silver aluminum ditelluride (AgAlTe2) in I-42d by PET-OMAD-S (machine-learned potential) -> wavenumber of the lowest-lying optical phonon at the Brillouin zone centre (negative if imaginary) 30.57 cm-1, average linear CTE at room temperature 5.990 ppm/K, Grüneisen γ(300 K) 0.652, molar heat capacity at constant pressure and 300 K 94.76 J/(mol K), entropy at 298.15 K 167.36 J/(mol K)
cubic ruthenium ditelluride (RuTe2) by PET-OMAD-S (machine-learned potential) -> wavenumber of the lowest-lying optical phonon at the Brillouin zone centre (negative if imaginary) 91.30 cm-1, average linear CTE at room temperature 7.405 ppm/K, Grüneisen γ(300 K) 1.390, molar heat capacity at constant pressure and 300 K 71.55 J/(mol K), entropy at 298.15 K 99.63 J/(mol K) [observed: heat capacity 72.42 J/(mol K) (powder, 298.15 K, adiabatic calorimetry), standard entropy 94.95 J/(mol K) (powder, 298.15 K, adiabatic calorimetry)]
LaIrSi3 in I4mm by PET-OMAD-S (machine-learned potential) -> wavenumber of the lowest-lying optical phonon at the Brillouin zone centre (negative if imaginary) 102.5 cm-1, average linear CTE at room temperature 12.02 ppm/K, Grüneisen γ(300 K) 2.079, molar heat capacity at constant pressure and 300 K 115.50 J/(mol K), entropy at 298.15 K 151.40 J/(mol K) [observed: heat capacity 106 J/(mol K) (BaNiSn3-type tetragonal, ceramic, 300 K, relaxation calorimetry)]
In2PSb in P-4m2 by GGA-PBEsol -> wavenumber of the lowest-lying optical phonon at the Brillouin zone centre (negative if imaginary) 46.78 cm-1, average linear CTE at room temperature 4.848 ppm/K, Grüneisen γ(300 K) 0.583, molar heat capacity at constant pressure and 300 K 94.32 J/(mol K), entropy at 298.15 K 154.96 J/(mol K)
hexagonal lanthanum oxysulphide (La2O2S) in P-3m1 by PET-OMAD-S (machine-learned potential) -> wavenumber of the lowest-lying optical phonon at the Brillouin zone centre (negative if imaginary) 78.84 cm-1, average linear CTE at room temperature 8.540 ppm/K, basal-plane linear expansion coefficient α⊥ at room temperature 7.133 ppm/K, linear thermal expansion coefficient parallel to the c axis at room temperature 11.35 ppm/K, Grüneisen γ(300 K) 1.259, molar heat capacity at constant pressure and 300 K 114.15 J/(mol K) [observed: linear thermal expansion coefficient 6 10⁻⁶/K (hexagonal, single crystal, along c), linear thermal expansion coefficient 3 10⁻⁶/K (hexagonal, single crystal, in the basal plane)]
TlGaPAs in R3m by GGA-PBEsol -> wavenumber of the lowest-lying optical phonon at the Brillouin zone centre (negative if imaginary) 43.52 cm-1, average linear CTE at room temperature 6.461 ppm/K, basal-plane linear expansion coefficient α⊥ at room temperature 6.326 ppm/K, linear thermal expansion coefficient parallel to the c axis at room temperature 6.731 ppm/K, Grüneisen γ(300 K) 0.761, molar heat capacity at constant pressure and 300 K 93.00 J/(mol K)
In3P2As in I-4m2 by PET-OMAD-S (machine-learned potential) -> wavenumber of the lowest-lying optical phonon at the Brillouin zone centre (negative if imaginary) 55.14 cm-1, average linear CTE at room temperature 5.041 ppm/K, Grüneisen γ(300 K) 0.639, molar heat capacity at constant pressure and 300 K 138.60 J/(mol K), entropy at 298.15 K 207.06 J/(mol K)
ordered Cd0.5Hg0.5Se0.5Te0.5 in R3m by GGA-PBEsol -> wavenumber of the lowest-lying optical phonon at the Brillouin zone centre (negative if imaginary) 24.84 cm-1, average linear CTE at room temperature 4.609 ppm/K, Grüneisen γ(300 K) 0.494, molar heat capacity at constant pressure and 300 K 48.74 J/(mol K), entropy at 298.15 K 96.54 J/(mol K)
hexagonal diamond Si in P63/mmc by PET-OMAD-S (machine-learned potential) -> wavenumber of the lowest-lying optical phonon at the Brillouin zone centre (negative if imaginary) 84.35 cm-1, average linear CTE at room temperature 3.404 ppm/K, basal-plane linear expansion coefficient α⊥ at room temperature 7.657 ppm/K, linear thermal expansion coefficient parallel to the c axis at room temperature -5.101 ppm/K, Grüneisen γ(300 K) 0.530, molar heat capacity at constant pressure and 300 K 20.16 J/(mol K) [observed: Si (Fd-3m): Grüneisen parameter 0.44 (298 K, heat capacity taken from Debye model, expansion and bulk modulus), heat capacity 20 J/(mol K) (at STP); Si (diamond, Fd-3m): linear thermal expansion coefficient 2.5 10⁻⁶/K (300 K), linear thermal expansion coefficient 2.59 10⁻⁶/K (300 K); Si (phase not stated): linear thermal expansion coefficient 2.6 10⁻⁶/K (silicon die, TMA)]
cubic zirconium oxide sulfide (ZrOS) by PET-OMAD-S (machine-learned potential) -> wavenumber of the lowest-lying optical phonon at the Brillouin zone centre (negative if imaginary) 132.1 cm-1, average linear CTE at room temperature 5.210 ppm/K, Grüneisen γ(300 K) 0.951, molar heat capacity at constant pressure and 300 K 62.40 J/(mol K), entropy at 298.15 K 65.10 J/(mol K)
Ga2InAs2Sb in I-4m2 by PET-OMAD-S (machine-learned potential) -> wavenumber of the lowest-lying optical phonon at the Brillouin zone centre (negative if imaginary) 54.90 cm-1, average linear CTE at room temperature 6.602 ppm/K, Grüneisen γ(300 K) 0.722, molar heat capacity at constant pressure and 300 K 142.80 J/(mol K), entropy at 298.15 K 226.02 J/(mol K)
InGaAlP3 in Imm2 by GGA-PBEsol -> wavenumber of the lowest-lying optical phonon at the Brillouin zone centre (negative if imaginary) 72.44 cm-1, orientationally averaged electronic relative permittivity εr,∞ 10.05, average linear CTE at room temperature 3.567 ppm/K, Grüneisen γ(300 K) 0.511, molar heat capacity at constant pressure and 300 K 130.62 J/(mol K), entropy at 298.15 K 161.88 J/(mol K)
Li2CuSn in F-43m by GGA-PBEsol -> wavenumber of the lowest-lying optical phonon at the Brillouin zone centre (negative if imaginary) 143.0 cm-1, average linear CTE at room temperature 21.75 ppm/K, Grüneisen γ(300 K) 1.550, molar heat capacity at constant pressure and 300 K 92.16 J/(mol K), entropy at 298.15 K 116.72 J/(mol K)
LuNi2 Laves phase by PET-OMAD-S (machine-learned potential) -> wavenumber of the lowest-lying optical phonon at the Brillouin zone centre (negative if imaginary) 107.0 cm-1, average linear CTE at room temperature 12.22 ppm/K, Grüneisen γ(300 K) 1.758, molar heat capacity at constant pressure and 300 K 72.54 J/(mol K), entropy at 298.15 K 107.22 J/(mol K)
ordered Mg0.5Cd0.5Se in P3m1 by PET-OMAD-S (machine-learned potential) -> wavenumber of the lowest-lying optical phonon at the Brillouin zone centre (negative if imaginary) 28.15 cm-1, average linear CTE at room temperature 5.222 ppm/K, basal-plane linear expansion coefficient α⊥ at room temperature 7.073 ppm/K, linear thermal expansion coefficient parallel to the c axis at room temperature 1.520 ppm/K, Grüneisen γ(300 K) 0.518, molar heat capacity at constant pressure and 300 K 47.32 J/(mol K)
A15 Ta3Au by GGA-PBEsol -> wavenumber of the lowest-lying optical phonon at the Brillouin zone centre (negative if imaginary) 78.06 cm-1, average linear CTE at room temperature 7.294 ppm/K, Grüneisen γ(300 K) 2.007, molar heat capacity at constant pressure and 300 K 101.68 J/(mol K), entropy at 298.15 K 169.24 J/(mol K)
β-trilithium nitride (Li3N) by GGA-PBEsol -> wavenumber of the lowest-lying optical phonon at the Brillouin zone centre (negative if imaginary) 234.0 cm-1, average linear CTE at room temperature 26.31 ppm/K, basal-plane linear expansion coefficient α⊥ at room temperature 28.88 ppm/K, linear thermal expansion coefficient parallel to the c axis at room temperature 21.17 ppm/K, Grüneisen γ(300 K) 1.548, molar heat capacity at constant pressure and 300 K 74.48 J/(mol K) [observed: Li3N (P6/mmm): heat capacity 75.28 J/(mol K) (298 K)]
CuPt-type In0.5Ga0.5P by GGA-PBEsol -> wavenumber of the lowest-lying optical phonon at the Brillouin zone centre (negative if imaginary) 63.15 cm-1, average linear CTE at room temperature 5.249 ppm/K, basal-plane linear expansion coefficient α⊥ at room temperature 5.538 ppm/K, linear thermal expansion coefficient parallel to the c axis at room temperature 4.673 ppm/K, Grüneisen γ(300 K) 0.708, molar heat capacity at constant pressure and 300 K 44.72 J/(mol K)
KSnBi in P6_3mc by PET-OMAD-S (machine-learned potential) -> wavenumber of the lowest-lying optical phonon at the Brillouin zone centre (negative if imaginary) 26.84 cm-1, average linear CTE at room temperature 20.85 ppm/K, basal-plane linear expansion coefficient α⊥ at room temperature 4.226 ppm/K, linear thermal expansion coefficient parallel to the c axis at room temperature 54.10 ppm/K, Grüneisen γ(300 K) 1.129, molar heat capacity at constant pressure and 300 K 75.15 J/(mol K)
L10 PtZn in P4/mmm, at 7.5 GPa by GGA-PBEsol -> wavenumber of the lowest-lying optical phonon at the Brillouin zone centre (negative if imaginary) 176.2 cm-1, average linear CTE at room temperature 8.893 ppm/K, Grüneisen γ(300 K) 2.199, molar heat capacity at constant pressure and 300 K 48.60 J/(mol K), entropy at 298.15 K 71.14 J/(mol K)
NbIrCo2 in P4/mmm by GGA-PBEsol -> wavenumber of the lowest-lying optical phonon at the Brillouin zone centre (negative if imaginary) 150.4 cm-1, average linear CTE at room temperature 7.302 ppm/K, Grüneisen γ(300 K) 2.022, molar heat capacity at constant pressure and 300 K 96.36 J/(mol K), entropy at 298.15 K 118.04 J/(mol K)
NiAs-type titanium monoarsenide (TiAs) by PET-OMAD-S (machine-learned potential) -> wavenumber of the lowest-lying optical phonon at the Brillouin zone centre (negative if imaginary) 180.7 cm-1, average linear CTE at room temperature 12.38 ppm/K, basal-plane linear expansion coefficient α⊥ at room temperature 41.76 ppm/K, linear thermal expansion coefficient parallel to the c axis at room temperature -46.37 ppm/K, Grüneisen γ(300 K) 1.798, molar heat capacity at constant pressure and 300 K 46.94 J/(mol K)
ordered In0.25Ga0.75P in P-4m2 by GGA-PBEsol -> wavenumber of the lowest-lying optical phonon at the Brillouin zone centre (negative if imaginary) 67.51 cm-1, average linear CTE at room temperature 5.001 ppm/K, Grüneisen γ(300 K) 0.692, molar heat capacity at constant pressure and 300 K 44.26 J/(mol K), entropy at 298.15 K 55.70 J/(mol K)
GaAl3As4 in P-4m2 by GGA-PBEsol -> wavenumber of the lowest-lying optical phonon at the Brillouin zone centre (negative if imaginary) 72.59 cm-1, average linear CTE at room temperature 4.455 ppm/K, Grüneisen γ(300 K) 0.588, molar heat capacity at constant pressure and 300 K 179.44 J/(mol K), entropy at 298.15 K 232.24 J/(mol K)
Li3Au in Fm-3m by GGA-PBEsol -> wavenumber of the lowest-lying optical phonon at the Brillouin zone centre (negative if imaginary) 176.7 cm-1, average linear CTE at room temperature 33.97 ppm/K, Grüneisen γ(300 K) 1.561, molar heat capacity at constant pressure and 300 K 92.60 J/(mol K), entropy at 298.15 K 120.84 J/(mol K)
HfSiO4 in I41/amd, at 3 GPa by GGA-PBEsol -> wavenumber of the lowest-lying optical phonon at the Brillouin zone centre (negative if imaginary) 123.9 cm-1, average linear CTE at room temperature 2.361 ppm/K, Grüneisen γ(300 K) 0.660, molar heat capacity at constant pressure and 300 K 100.38 J/(mol K), entropy at 298.15 K 90.66 J/(mol K) [observed: HfSiO4 (I41/amd) at ambient pressure: linear thermal expansion coefficient 2.77 10⁻⁶/K (polycrystal, 298 K, high-temperature XRD)]
FeSi-type PtAl by GGA-PBEsol -> wavenumber of the lowest-lying optical phonon at the Brillouin zone centre (negative if imaginary) 98.63 cm-1, average linear CTE at room temperature 9.254 ppm/K, Grüneisen γ(300 K) 2.154, molar heat capacity at constant pressure and 300 K 46.44 J/(mol K), entropy at 298.15 K 61.92 J/(mol K)
WAs in I4_1md by GGA-PBEsol -> wavenumber of the lowest-lying optical phonon at the Brillouin zone centre (negative if imaginary) 100.7 cm-1, average linear CTE at room temperature 6.160 ppm/K, Grüneisen γ(300 K) 1.657, molar heat capacity at constant pressure and 300 K 47.76 J/(mol K), entropy at 298.15 K 65.02 J/(mol K)
wurtzite mercury(II) sulfide (HgS) in P6_3mc by GGA-PBEsol -> wavenumber of the lowest-lying optical phonon at the Brillouin zone centre (negative if imaginary) 24.74 cm-1, average linear CTE at room temperature 2.972 ppm/K, basal-plane linear expansion coefficient α⊥ at room temperature 0.702 ppm/K, linear thermal expansion coefficient parallel to the c axis at room temperature 7.512 ppm/K, Grüneisen γ(300 K) 0.346, molar heat capacity at constant pressure and 300 K 47.02 J/(mol K) [observed: HgS (cinnabar, P3121): linear thermal expansion coefficient 18 10⁻⁶/K (single crystal, in the basal plane), linear thermal expansion coefficient 21.5 10⁻⁶/K (along c, 313 K); HgS (red, P3121): heat capacity 11.1 cal/(mol K) (298 K); HgS (zincblende, F-43m): linear thermal expansion coefficient 7.7 10⁻⁶/K (300 K)]
LiPdGa2 in Fm-3m by GGA-PBEsol -> wavenumber of the lowest-lying optical phonon at the Brillouin zone centre (negative if imaginary) 147.4 cm-1, average linear CTE at room temperature 18.86 ppm/K, Grüneisen γ(300 K) 2.054, molar heat capacity at constant pressure and 300 K 95.60 J/(mol K), entropy at 298.15 K 134.48 J/(mol K)
Ga4NAs3 in P-43m by GGA-PBEsol -> wavenumber of the lowest-lying optical phonon at the Brillouin zone centre (negative if imaginary) 84.34 cm-1, average linear CTE at room temperature 6.482 ppm/K, Grüneisen γ(300 K) 0.845, molar heat capacity at constant pressure and 300 K 181.52 J/(mol K), entropy at 298.15 K 244.00 J/(mol K)
RbTlO2 in R-3m by PET-OMAD-S (machine-learned potential) -> wavenumber of the lowest-lying optical phonon at the Brillouin zone centre (negative if imaginary) 71.09 cm-1, average linear CTE at room temperature 16.09 ppm/K, basal-plane linear expansion coefficient α⊥ at room temperature 15.94 ppm/K, linear thermal expansion coefficient parallel to the c axis at room temperature 16.39 ppm/K, Grüneisen γ(300 K) 1.681, molar heat capacity at constant pressure and 300 K 92.36 J/(mol K)